Measured properties

Experiments find that CuC5O2N3H5I (P21/c, Z = 4, 296 K, diffraction) has a cell volume V of 868 Å³.
Experiments find that GdNi5 (P6/mmm, Z = 1, powder X-ray diffraction) has a cell volume V of 83 Å³.
Experiments find that AuAl2 (fluorite, Fm-3m, Z = 4) has a cell volume V of 217 Å³.
Experiment gives C7H6N2 (P21, Z = 2, 110 K, diffraction) a cell volume V of 286 Å³.
Experiments find that Pu2C3 (I-43d, Z = 8, in equilibrium with carbon) has a cell volume V of 538 Å³.
Experiment gives C10H7BrN2O2 (P-1, Z = 2, 153 K, diffraction) a cell volume V of 489 Å³.
Experiments find that C8H10Br2Cl4N6O2Pd (P-1, 33 atoms per cell, 295 K, diffraction) has a cell volume V of 454 Å³.
Experiment gives La (β, Fm-3m, 4 atoms per cell, 293 K) a cell volume V of 149 Å³.
Experiments find that Ba21Al40 (P31m, 61 atoms per cell, 293 K, diffraction) has a cell volume V of 1660 Å³.
Experiment gives Na2SrV3O9 (P21/c, 60 atoms per cell, diffraction) a cell volume V of 813 Å³.
Experiments find that C8H8Cl2N4Pd (P-1, Z = 2, 150 K, diffraction) has a cell volume V of 532 Å³.
Experiments find that MnP4 (P-1, 10 atoms per cell, diffraction) has a cell volume V of 146 Å³.
Experiment gives Ba(FeSb3)4 (Im-3, Z = 2, polycrystal, powder X-ray diffraction) a cell volume V of 779 Å³.
Experiment gives CaMnO3 (Pnma, Z = 4, polycrystal, 97% dense, 295 K, X-ray diffraction) a cell volume V of 208 Å³.
Experiment gives C8H6BrCl3O (P-1, 38 atoms per cell, 293 K, diffraction) a cell volume V of 529 Å³.
Experiment gives TiFe2 (C14, P63/mmc, Z = 4) a cell volume V of 155 Å³.
Experiments find that Fe (Fm-3m, 4 atoms per cell, diffraction) has a cell volume V of 46 Å³.
Experiments find that SnH3CPO3 (P21/c, Z = 4, 293 K, diffraction) has a cell volume V of 459 Å³.
Experiments find that La (β (fcc), Fm-3m, 4 atoms per cell, 99.6% pure) has a cell volume V of 150 Å³.
Experiment gives Al4Cu2O7 (F-43m, Z = 4, diffraction) a cell volume V of 530 Å³.
Experiment gives NiH12C4S2N2O6 (P21/c, 54 atoms per cell, 293 K, diffraction) a cell volume V of 486 Å³.
Experiments find that Te2Pd (P-3m1, Z = 1, 113 K, diffraction) has a cell volume V of 72 Å³.
Experiment gives CeFe4P12 (filled skutterudite, cubic, Im-3, 34 atoms per cell, single crystal, 297 K, X-ray azimuthal scan of 002 reflection) a cell volume V of 473 Å³.
Experiments find that MnNb3S6 (ordered 2s-NbS2 superstructure, P6322, 20 atoms per cell, X-ray powder diffraction) has a cell volume V of 366 Å³.